Calculated properties

Task: estimate the r²SCAN result for Na2PtH5 [P4/mmm].
Answer: crystal density 4.35 g cm⁻³, energy relative to competing phases 40 meV per atom, cohesive energy 2.84 eV/atom and total DOS at the Fermi energy 0.05 per eV per atom

Q: What does PBEsol give for Mo3Ni [Pm-3m]?
A: The minimum optical phonon frequency ω_min at the Γ point (imaginary modes negative) is 190.2 cm-1, the λep is 0.580 and the 300 K electron mean free path is 5.672 nm.

Q: What does PBEsol give for the rutile IrO₂(0 0 1) surface (film thickness 7.9 Å)?
A: The workfunction is 5.06 eV.

Task: estimate the an independent-particle absorption spectrum (r2SCAN+rVV10, shifted to HSE06's gap) result for RbICl [I4/mmm] (gap: HSE06, wavelength: 589, thickness: 500).
Answer: theoretical optical absorption edge minus bandgap 0.67 eV and spread in the absorption edge across light polarizations 0.63 eV

Task: estimate the MS2 result for rhombohedral Ge1 N1 Na1 O1 [R3m] (remark: doubtful: it includes the strain energy of another functional's geometry).
Answer: enthalpy of formation -0.11 eV/atom

Task: estimate the r²SCAN result for hexagonal Al1 Hf1 Sc1 [P6₃/mmc].
Answer: theoretical bandgap energy 0.00 eV

Q: What does r2SCAN+rVV10 give for monoclinic Cl6 Tc1 V1 [C2]?
A: The largest site-resolved magnetic moment is 2.02 μ_B, the net magnetization is 0.00 T and the E(lowest non-FM order) − E(FM) is -149 meV per magnetic atom.

Q: What does HSE06 give for orthorhombic K2 Se2 Te1 [Immm]?
A: The theoretical bandgap energy is 1.14 eV.

Q: What does r2SCAN+rVV10 give for Au2SnBr6 [Fddd]?
A: The theoretical bandgap energy is 0.95 eV.

Q: What does r2SCAN+rVV10 give for o-SiP?
A: The lowest Γ-point optical vibrational wavenumber is 30 cm-1 and the frequency of the highest optical mode at the Γ point (LO–TO splitting included) is 553 cm-1.

Q: What does r²SCAN give for orthorhombic B4 Ir1 Yb1 [Cmmm]?
A: The crystal density is 11.28 g cm⁻³, the energy relative to competing phases is 15 meV per atom, the cohesive energy is 6.26 eV/atom and the total DOS at the Fermi energy is 0.35 per eV per atom.

Task: estimate the r²SCAN result for cubic Al1 Li1 Rh1 Si1 [F4̄3m].
Answer: volume per atom 12.7 Å³ per atom

Task: estimate the HSE06+D3 result for orthorhombic Au1 C1 K1 O3 [Cmmm].
Answer: theoretical bandgap energy 1.69 eV

Q: What does r²SCAN give for orthorhombic Ba2 O4 Si1 [Cmcm]?
A: The volume per atom is 17.3 Å³ per atom.
As measured, Ba2 O4 Si1 (Pnma) has a volume of 15.84 Å³/atom (diffraction).

Q: What does r²SCAN give for orthorhombic Ba1 O6 Pb1 Ti2 [Amm2]?
A: The theoretical bandgap energy is 2.77 eV.

Q: What does PBEsol give for gamma′-TaCo₃?
A: The volume per atom is 11.5 Å³ per atom.
As measured, it has a volume of 12.36 Å³/atom (diffraction).

Q: What does PBEsol give for rhombohedral As2 K4 Zn1 [R3̄m]?
A: The C44 is 4.36 GPa, the maximum zone-centre phonon frequency ω_max of the modelled cell is 324.0 cm-1, the Poisson's ratio (Voigt–Reuss–Hill average) is 0.294, the vL (polycrystal) is 3.306 km/s, the S-wave velocity of the polycrystalline material is 1.787 km/s and the Debye temperature ΘD from the average sound velocity is 180.4 K.

Q: What does PBEsol give for In [I4/mmm] (+1.5% biaxial strain in the (110) plane) (remark: doubtful)?
A: The electrical resistivity at 300 K is 7.5 μΩ cm.
As measured, unstrained In (I4/mmm) has a resistivity of 8.8 μΩ cm (295 K, as compiled by Gall).

Q: What does PBE+D3(BJ) give for rock-salt CdO (ε_biax = +0.75% in the (111) plane)?
A: The minimum optical phonon frequency ω_min at the Γ point (imaginary modes negative) is 240.6 cm-1.

Q: What does PET-OMat-S (machine-learned potential) give for Mg2ZrHfS6 [R3]?
A: The Hill-averaged shear modulus GH is 29.97 GPa, the Hill-averaged Young's modulus is 79.01 GPa, the C11 is 116.8 GPa, the C12 is 59.09 GPa, the C13 is 47.69 GPa and the C33 is 111.0 GPa.

Q: What does PET-OMAD-S (machine-learned potential) give for rhombohedral Li1 S2 Y1 [R3̄m]?
A: The bulk modulus B0 is 51 GPa.

Task: estimate the isotropic Eliashberg theory in PBEsol result for cubic Cd1 Cu4 Yb1 [F4̄3m].
Answer: isotropic Migdal–Eliashberg critical temperature 0.0 K

Q: What does r2SCAN, of the electrons alone, at long wavelengths give for triclinic O13 Rb2 W4 [P1]?
A: The n is 2.091 and the birefringence is 0.043.

Task: estimate the PBEsol result for CaF2-type PtGa₂ (shear strain of +2.25% between the [110] and [001] directions).
Answer: minimum optical phonon frequency ω_min at the Γ point (imaginary modes negative) 165.1 cm-1, λep 0.662 and 300 K electron mean free path 7.725 nm

Q: What does r²SCAN give for ZrGeO4 [I41/a]?
A: The crystal density is 6.02 g cm⁻³, the energy relative to competing phases is -15 meV per atom and the cohesive energy is 6.29 eV/atom.

Q: What does r2SCAN+rVV10 give for chalcopyrite CuInSe₂?
A: The crystal density is 5.77 g cm⁻³, the energy relative to competing phases is -32 meV per atom, the cohesive energy is 3.58 eV/atom and the total DOS at the Fermi energy is 0.00 per eV per atom.
Experimentally, it has a density of 5.77 g/cm³ (chalcopyrite) and a cohesive energy of 3.239 eV per atom (heat of atomization).

Task: estimate the SCAN result for rhombohedral ordered ScIn₀.₅Al₀.₅O₃ [R3] (R3 chemical order, 77% hetero-pairs).
Answer: theoretical bandgap energy 4.06 eV

Task: estimate the a learned potential, on a structure that the potential relaxed and DFT didn't result for monoclinic C2 Cu1 N2 Tl1 [C2/m].
Answer: mean atomic volume of the structure optimised with a machine-learned potential and not with DFT 18.55 Å³ per atom, E_f (MLIP energy and geometry, not DFT-relaxed) 0.335 eV/atom and MLP-predicted formation energy with respect to competing phases for a structure relaxed by the MLP only, without DFT 350 meV per atom

Task: estimate the r²SCAN result for monoclinic N1 O2 Pr1 Zr1 [P2₁/c].
Answer: volume per atom 13.9 Å³ per atom

Task: estimate the r²SCAN result for Nb6SiTe [Pm-3].
Answer: crystal density 8.49 g cm⁻³, energy relative to competing phases 47 meV per atom, cohesive energy 6.03 eV/atom and total DOS at the Fermi energy 0.38 per eV per atom

Q: What does r²SCAN give for tetragonal B1 Ga2 La1 Os2 [P4/mmm]?
A: The crystal density is 11.17 g cm⁻³, the energy relative to competing phases is -52 meV per atom and the total DOS at the Fermi energy is 0.177 per eV per atom.

Q: What does r²SCAN give for monoclinic Na3 S8 Tl5 [C2]?
A: The net spin moment is 0.00 Bohr magnetons per atom.